Simulation summary

Crystal; Symmetry; System; Functional; Remark; Result; expt.
TiVB2; Amm2, orthorhombic; 1/1 SL; PET-OMAD-S (machine-learned potential); -; Debye temperature derived from elastic moduli 921.7 K; -
VPdGa; P63/mmc; -; PBEsol; "not the ground state; doubtful"; minimum optical phonon frequency ω_min at the Γ point (imaginary modes negative) -79.87 cm-1; -
CaLaFe2O6; P2_1/m, monoclinic; -; r²SCAN+U; -; "average QTAIM charge of Ca 1.62 e; average QTAIM charge of La 2.16 e; average QTAIM charge of Fe 1.93 e; average QTAIM charge of O -1.27 e"; -
Mg6TiO8; Fm-3m; Cl on O's site, site 24e at 0.23 0 0, in the growth that favours it most; r²SCAN with HSE06 band edges; -; ΔHf (EF = E_VBM + Eg/2) 0.59 eV; -
Li4AuI5; R3m, rhombohedral; -; r²SCAN+rVV10; -; V/N 32.3 Å3/atom; -
Mg(VO)2(PO4)2; C2/m; -; HSE06; -; "ion-clamped dielectric constant 3.07; n 1.75; refractive index anisotropy (Δn) 0.090; sub-bandgap reflectance 0.075; electronic dipole polarizability 17.1 Å³ per formula unit"; -
(013) ZnGaPbSb3 surface; Imm2, orthorhombic; -; r²SCAN+rVV10; -; surface energy γ 0.54 J/m2; -
3R-WSe2; R3m, rhombohedral; p-type carriers; r²SCAN + spin-orbit coupling; The undoped crystal's own electrons and holes change the coefficient by 10 μV/K or more up to 10¹⁸ per cm³ at 900 K, and the second set's often at heavier doping and lower temperature too. Those values hang on the gap, and on giving electrons and holes the same relaxation time. r2SCAN usually makes a gap too narrow. HSE06 gives these bands a gap of 1.36 eV; "Seebeck coefficient S at T = 900 K and doping concentration 1e+18 cm⁻³ 574 μV/K; Seebeck coefficient S at T = 900 K and doping concentration 1e+19 cm⁻³ 464 μV/K; Seebeck coefficient S at T = 900 K and doping concentration 1e+20 cm⁻³ 274 μV/K; Seebeck coefficient S at T = 900 K and doping concentration 1e+21 cm⁻³ 106 μV/K"; -
ScCo3Zn9; C2/m, monoclinic; -; r2SCAN; -; stiffness matrix element C46 -3.1 GPa; -
karrooite (MgTi2O5); -; -; r²SCAN+rVV10; -; E_f -3.34 eV atom⁻¹; formation enthalpy -2509 kJ/mol (298 K, NIST-JANAF thermochemical tables)
beta-Ga2Se3; Cc; interstitial H, in the growth that favours it most; r²SCAN with HSE06 band edges; -; ΔHf (EF = E_VBM + Eg/2) 1.23 eV; -
Ni6S5; Cmc2_1, orthorhombic; -; HSE06; -; largest sphere-integrated Ni moment magnitude 1.28 Bohr magnetons; -
RbSc5Te8; C2/m, monoclinic; -; HSE06 + spin-orbit coupling; -; "σ/τ (undoped, 600 K) 0.0057 ×10¹⁸ per Ω m s; σ/τ (undoped, 900 K) 0.10 ×10¹⁸ per Ω m s"; -
Na2LiPt2O6; C2/m, monoclinic; -; r2SCAN; -; "electric field gradient Vzz at Na -0.72 ×10²¹ V/m²; EFG asymmetry (Na) 0.52; size of the Na NMR quadrupolar coupling CQ 1.82 MHz; highest Na NQR frequency 0.949 MHz; electric field gradient Vzz at Li 0.04 ×10²¹ V/m²; EFG asymmetry (Li) 0.39"; -
La2Cu5Al12; R-3m, rhombohedral; -; r2SCAN; -; ρλ figure of merit along the worst transport axis 21.1 ×10⁻¹⁶ Ω m²; -
MgCd2Zn2Se5; R3m, rhombohedral; -; PBEsol; -; "elastic stiffness constant C13 37.10 GPa; elastic stiffness constant C33 98.12 GPa; elastic stiffness constant C44 14.90 GPa; ν_VRH 0.348; longitudinal sound speed in the polycrystalline material 3.946 km/s; transverse sound velocity vt of the polycrystalline aggregate 1.903 km/s"; -